compound & space group & system & method & result & measured \\
\hline
KTl & Cmce & - & r2SCAN & calculated smallest direct gap 0.40 eV; calculated SOC-corrected band gap 0.23 eV & - \\
O13Pb4Sn2Ta2 & #20 & - & HSE06 & calculated smallest direct gap 2.70 eV & - \\
AlCu2InS4 & #82 & - & r2SCAN & calculated smallest direct gap 1.17 eV & - \\
AtOY & #129 & - & HSE06 & calculated smallest direct gap 3.96 eV; calculated SOC-corrected band gap 2.86 eV; calculated minimum direct band gap with spin-orbit coupling 3.01 eV & - \\
FeLiMo2O8 & #2 & - & HSE06 & calculated smallest direct gap 3.84 eV & - \\
NiMn2Te2 & Ibam & - & r²SCAN+rVV10 & calculated smallest direct gap 0.40 eV; calculated SOC-corrected band gap 0.38 eV & - \\
ClF3 & #36 & - & HSE06 & calculated smallest direct gap 4.86 eV & - \\
O7PdS2 & #118 & - & HSE06 & calculated smallest direct gap 1.58 eV; calculated SOC-corrected band gap 1.51 eV & - \\
HfIn2MgO6 & #146 & - & HSE06 & calculated smallest direct gap 4.21 eV; calculated SOC-corrected band gap 4.17 eV; calculated minimum direct band gap with spin-orbit coupling 4.21 eV & - \\
F4SrV & #15 & - & HSE06 & calculated smallest direct gap 3.71 eV & - \\
Ac3H4N3Sr2 & #139 & - & HSE06 & calculated smallest direct gap 1.28 eV & - \\
AsNaSe2 & #61 & on the r2SCAN+rVV10 structure & r²SCAN with spin-orbit coupling & calculated smallest direct gap 1.25 eV & AsNaSe2 (Pc): band gap = 1.75 eV (powder, optical absorption edge) \\